rhombohedral MgGeTe2 (R-3m), Ge-site vacancy, in the growth regime where the defect forms most readily by r2SCAN+rVV10 with HSE06 band edges (remark: further charges may be stable; Its formation energy is below zero at every Fermi level, so either the crystal takes up this defect in bulk, or a competing phase that would limit it isn't listed) => formation energy with Fermi level in mid gap -0.78 eV
MgO (Fm-3m), vacancy of O next to a vacancy of O by DFT-HSE06 => binding energy (positive if they attract) (v_O(+2) + v_O(+2) → v_O–v_O(+4)) -1.42 eV, binding energy (positive if they attract) (v_O(+1) + v_O(+2) → v_O–v_O(+3)) -0.53 eV, binding energy (positive if they attract) (v_O(+1) + v_O(+1) → v_O–v_O(+2)) -0.30 eV, binding energy (positive if they attract) (v_O(0) + v_O(+1) → v_O–v_O(+1)) 0.37 eV, binding energy (positive if they attract) (v_O(0) + v_O(0) → v_O–v_O(0)) 0.11 eV
mascagnite (ammonium sulphate) by r2SCAN+rVV10 => electron density of states mass 0.51 m_e, effective density of conduction states at 300 K 9.2e+18 per cm³, distance to the next conduction band 1.27 eV, hole mass 28 m_e, hole density of states mass 20 m_e, effective density of valence states at 300 K 2.3e+21 per cm³
hexagonal FrIrO3 (P63/mmc) by DFT-r2SCAN => bulk modulus 41 GPa
trigonal Ca7Al13 (P-3m1) by DFT-r2SCAN => interband ε2 (0.5 eV) 80, interband ε2 (0.75 eV) 50, interband ε2 (1 eV) 41, interband ε2 (1.25 eV) 30, interband ε2 (1.5 eV) 22, interband ε2 (2 eV) 19
monoclinic GeSb4S7 (P21/m), (101) surface, a half layer of S termination above a half layer of S and SbS by r2SCAN+rVV10 => outer atoms move out from slab middle (S) -0.07 Å
Sr2Ir3O8 (C2/m) by r2SCAN shifted to the HSE06 gap => refractive index at long wavelengths 2.86, electronic permittivity 8.19, refractive index at 589 nm 1.84, birefringence at long wavelengths 1.309, birefringence at 589 nm 0.480, onset of direct absorption at 1 per μm 1.52 eV
monoclinic BaAsSe3 (P21/c), 600 K by r2SCAN+rVV10 => frequency below which heat is carried in 100 nm grains (50%) 24 cm-1, frequency below which heat is carried in 100 nm grains (90%) 71 cm-1
monoclinic MnFe2Ni5 (C2/m) by r2SCAN+rVV10 => density of states within about 0.4 eV of the Fermi level 0.571 states/eV per atom, spin polarisation near the Fermi level -47.22 %, largest spin moment on one atom 3.660 μB
orthorhombic KPbCl3 (Cmcm) by r2SCAN+rVV10 => computed band gap 3.7 eV
WGe2 on AlGaN2(10-10) by r2SCAN with HSE06 band edges (remark: this method failed its lab check) => electron barrier 1.56 eV, hole barrier 2.62 eV
orthorhombic CaY2S4 (Pnma), Li incorporated on the Ca sublattice, in the growth regime where the defect forms most readily by r2SCAN with HSE06 band edges (remark: further charges may be stable) => formation energy with Fermi level at valence band top (charge +3) 0.60 eV, formation energy with Fermi level at valence band top (charge +1) 1.15 eV, formation energy with Fermi level at valence band top (charge -1) 1.75 eV
monoclinic Ti4InSb (C2/m) by DFT-r2SCAN => sizes of spin moments (with spin-orbit coupling, Ti) 0.56 μB
CoAl(110) on TaN(001) (rock salt structure) by r2SCAN+rVV10 => contact angle 81 degrees, spacing 2.08 Å
tetragonal Li2Sr4Si4ON8 (P4/mnc) by DFT-r2SCAN => formation energy -1.5 eV/atom
orthorhombic TlUTiTe5 (Pmma) by r2SCAN+rVV10 => states at the Fermi level per eV per atom of its element (Te 5p) 0.17
tetragonal Ba2MgAg3As4 (P-4m2) by DFT-r2SCAN => mean interband ε2 from 800 to 2500 nm 5.4
Mg6GeO8 (Fm-3m), Li on Mg's site by r2SCAN with HSE06 band edges (remark: further charges may be stable) => emission width at 300 K (electron capture at charge 0) 0.77 eV
HfTiN (C2/m) by DFT-HSE06 (remark: doubtful: it includes the strain energy of another functional's geometry) => formation energy -1.3 eV/atom
CuPd5Se8 (F-43m) by DFT-r2SCAN => states at the Fermi level per eV per atom of its element (Cu 3d) 0.22, states at the Fermi level per eV per atom of its element (Pd 4d) 0.46, states at the Fermi level per eV per atom of its element (Se 4p) 0.46
tetragonal NbIr4Al5 (P4/mmm) by DFT-r2SCAN => bulk modulus 221 GPa
tetragonal Ca3Pt2Au (P4/mmm) by DFT-PBEsol => volume 21 Å³/atom
fluorite calcium fluoride, shear strain of +1.12% between the [001] and [110] directions by DFT-r2SCAN => lowest optical phonon at the zone centre (negative if imaginary) 256.8 cm⁻¹, mean lattice thermal conductivity at 300 K 10.74 W/(m K), mean lattice thermal conductivity at 300 K with a single isotope of each element 10.81 W/(m K) [measured: unstrained CaF2 (Fm-3m): thermal conductivity 10.1 W/(m K) (300 K)]
KAc2AlO5 (I4/mcm) by DFT-r2SCAN => field gradient Vzz (K) -2.62 ×10²¹ V/m², field gradient's asymmetry (K) 0.00, quadrupole coupling size (K) 3.82 MHz, highest NQR line (K) 1.91 MHz, field gradient Vzz (Al) -2.15 ×10²¹ V/m², field gradient's asymmetry (Al) 0.00
ZrV5P3 (P21/m) by DFT-r2SCAN => plasma frequency 2.14 eV, rms Fermi velocity 2.42 ×10⁵ m/s, resistivity times mean free path 28.6 ×10⁻¹⁶ Ω m², lowest plasma frequency 1.36 eV, highest plasma frequency 2.73 eV, resistivity times mean free path along best axis 18.8 ×10⁻¹⁶ Ω m²
film of K2O(111) on Ag2SO4(001) by r2SCAN+rVV10 => work of separation 0.47 J/m², shortest distance across 2.63 Å, interface dipole -2.60 eV
hexagonal HfMn6Ga2Sn4 (P6/mmm) by r2SCAN+DMFT at 600 K with a fixed double counting => daylight transmittance of a metal's 10 nm film by DMFT 19 %, paramagnet's gap in DMFT's optics 0.0 eV, weight of the conductivity under 0.5 eV by DMFT, as a share of the bands' 62 %, absorption coefficient at 5000 nm by DMFT 19.9 per μm, reflectance at 5000 nm by DMFT 78 %, solar absorptance of a flat surface by DMFT 42.8 %
rhombohedral MgGeB2O6 (R-3), temperature: 300 by Boltzmann equation in PET-MAD, on a structure that the potential relaxed and DFT didn't => mean lattice thermal conductivity at 300 K by the Boltzmann equation in a learned potential 16.72 W/(m K), lattice thermal conductivity in its best direction at 300 K by the Boltzmann equation in a learned potential 19.21 W/(m K), lattice thermal conductivity in its worst direction at 300 K by the Boltzmann equation in a learned potential 11.75 W/(m K), ratio of the best direction's lattice thermal conductivity to the worst's at 300 K by the Boltzmann equation in a learned potential 1.64, mean lattice thermal conductivity with one isotope of each element at 300 K by the Boltzmann equation in a learned potential 17.53 W/(m K), mean width of the phonons, as a share of their frequency, at 300 K by the Boltzmann equation in a learned potential 0.81 %
triclinic FePtCl6·6H2O (P-1) by r2SCAN+U+rVV10 => energy above hull 0.0 meV/atom, density 2.92 g/cm³, formation energy with spin-orbit coupling -1.044 eV/atom [measured: FePtCl6(H2O)6 (R-3): density 2.714 g/cm³]
rhombohedral niobium titanium phosphate (R3c) by r2SCAN with spin–orbit coupling => valence spin splitting 0.00 meV, conduction spin splitting 5 meV
Pa2PI2 (P-3m1) by r2SCAN+rVV10 => site moments (Pa) 0.42 μB
C14H12Br2HgN2O4 (C2/c) by DFT-HSE06 => computed least direct gap 4.39 eV, computed band gap with spin-orbit coupling 4.28 eV, computed least direct gap with spin-orbit coupling 4.29 eV